{"formula": "Ti4AlN3 (P63/mmc, Z = 2, diffraction)", "source": "measured", "unit-cell volume": "181.3 Å³, or 11.33 Å³ per atom"}
{"formula": "KAuF6 (R-3m, hexagonal axes, 24 atoms per cell, diffraction)", "source": "measured", "unit-cell volume": "356 Å³, or 14.83 Å³ per atom"}